Computed values

crystal  symmetry  system  theory  remark  result  observed
PdGeSeS2  C2/m  -  HSE06  -  computed smallest valence-to-conduction band separation at the same k-point 2.25 eV; computed E_g^SOC 2.02 eV  -
Lu3Si5 on c-BN(110)  -  -  r2SCAN with HSE06 band edges  this method failed its lab check  electron injection barrier 2.45 eV; hole injection barrier 3.33 eV  -
Sr3SbBO3  P63/mmc  Be on B's site  r2SCAN with HSE06 band edges  further charges may be stable  unpaired-spin count for q = 0 1; unpaired-spin count for q = -1 0.00  -
ordered W₀.₇₅Mo₀.₂₅Se₂  P6̄m2  -  r2SCAN+D4  -  E_f -0.65 eV atom⁻¹  -
YFe2B6  Immm  -  r²SCAN  -  d ln μ/d ln V of the magnetic moment μ 3.10; K 210 GPa  -
Y-Ru-Ir compound Y₄RuIr₃  P4/mmm  -  r²SCAN  -  number of electrons in occupied 4d states per Y atom 2.1; DOS-weighted average of E − E_F over occupied Y 4d states -2.48 eV; number of electrons in occupied 4d states per Ru atom 7.5; DOS-weighted average of E − E_F over occupied Ru 4d states -1.41 eV; number of electrons in occupied 5d states per Ir atom 8.1; DOS-weighted average of E − E_F over occupied Ir 5d states -2.46 eV  -
Sc-Pd-Au compound ScPd₄Au  Cmmm  -  r²SCAN  -  stiffness coefficient c44 78.6 GPa; stiffness coefficient c55 77.3 GPa; stiffness coefficient c66 85.9 GPa  -
SrCu2P4  Fddd  -  HSE06  -  computed band-gap energy 0.00 eV  -
francium barium americium oxide (Fr₂BaAm₂O₇)  I4/mmm  -  r²SCAN  -  effective hole mass parallel to the ab plane 3.1 m0  -
Hf₂₀.₅Y₁₀.₈Al₄.₇O₆₄.₁ glass  -  -  r²SCAN  a learned potential made the glass  low-frequency dielectric constant 17.898  -
Ru-Cu-Ir-Co compound Ru₆Cu₂IrCo₆  Cm  ε = +1.6% along [001], all other strain components zero  HISS  not the ground state  DOS near E_F (about ±0.4 eV) 0.424 states/eV per atom; spin polarisation of the electronic states near the Fermi level -28.94 %; maximum local spin moment 2.412 μB  -
Zn₃₅.₁Si₉.₉O₅₅ glass  -  -  r2SCAN+rVV10  a learned potential made the glass  average BEC of O -1.89 e; average BEC of Si 3.15 e; average BEC of Zn 2.07 e  -
Sc-Co-Ru-In compound ScCoRuIn  F4̄3m  -  r²SCAN  -  shortest Ru–In bond length 2.75 Å; shortest Sc–Co bond length 2.75 Å  -
SeSi₂  Cmcm  -  HSE06, intrinsic part, bands filled at 300 K  -  spin-Hall conductivity (SHC) at the HSE06 level 0 ħ/e S/cm; HSE06 spin Hall conductivity with spin polarization parallel to the spin current 0 ħ/e S/cm  -
PSi₂Ti₆  P6̄2m  -  PBEsol  -  minimum optical phonon frequency ω_min at the Γ point (imaginary modes negative) 166.6 cm⁻¹; phonon-limited basal-plane resistivity at 300 K 57.24 μΩ-cm; 300 K lattice-scattering resistivity along c 14.30 μΩ-cm; e-ph coupling constant 0.143; electronic MFP λ_e (T = 300 K) 10.23 nm  -
Cu₂O₅S₂Sc₂Sr₃  I4/mmm  r2SCAN-optimized structure  an optimally tuned hybrid with spin-orbit coupling  -  computed smallest valence-to-conduction band separation at the same k-point 3.62 eV  band gap = 3.11 eV (powder, diffuse reflectance)
lutetium nickel titanium oxide (Lu₂NiTiO₆)  R3̄  -  r2SCAN+U  -  splitting between the top valence band and the next same-spin band 0.12 eV  -
sodium cerium thorium sulfide (Na₃Ce₂ThS₆)  C2/m  -  r²SCAN  -  Fermi-level DOS including spin-orbit effects 0.54 per eV per atom  -
lanthanum titanium tantalum carbide (LaTi₇Ta₈C₁₆)  P1̄  -  r²SCAN  -  elastic shear modulus 187 GPa; E 456 GPa  -
D019 AlZr₃  -  -  r²SCAN  -  electric field gradient V_zz at Zr -0.80 ×10²¹ V/m²; Zr quadrupolar asymmetry parameter η_Q 0.80; Zr NQCC (absolute value) 3.41 MHz; highest-frequency Zr NQR line 0.932 MHz; electric field gradient V_zz at Al -0.11 ×10²¹ V/m²; Al quadrupolar asymmetry parameter η_Q 0.00  -
strontium tin telluride (SrSnTe₂)  R3̄m  -  r2SCAN+rVV10  -  vibrational Helmholtz free energy at 50 K 14 meV/atom; vibrational Helmholtz free energy at 100 K 5 meV/atom; vibrational Helmholtz free energy at 200 K -28 meV/atom; vibrational Helmholtz free energy at 298 K -73 meV/atom; vibrational Helmholtz free energy at 600 K -256 meV/atom; vibrational Helmholtz free energy at 1000 K -559 meV/atom  -
B₂CaO₆Zn₂  P3̄  -  r2SCAN+rVV10  -  E_vac − E_CBM (monolayer) 2.05 eV; monolayer thickness excluding van der Waals radii 3.16 Å; layer strain upon isolation from the bulk 0.0 %; center-to-center distance between adjacent layers in the bulk 5.80 Å; shortest interlayer contact 2.68 Å  -
Ac₂CN₂S₂  C2/m  temperature: 300 K  r²SCAN  -  single-grain lattice thermal conductivity κ_l (a axis, 100 nm grain) 4.3 W/mK; κ_L ∥ b (within one 100 nm grain) 3.9 W/mK; grain-interior phonon thermal conductivity parallel to c at 100 nm grain size 3.8 W/mK  -
magnesium selenate (MgSeO₄)  Cmcm  carbon at the oxygen position, Wyckoff site 8g, x = 0.25, y = 0.47, z = 0.25  r2SCAN with HSE06 band edges  -  unpaired-spin count for q = +2 0.00; unpaired-spin count for q = +1 1; unpaired-spin count for q = 0 0.00  -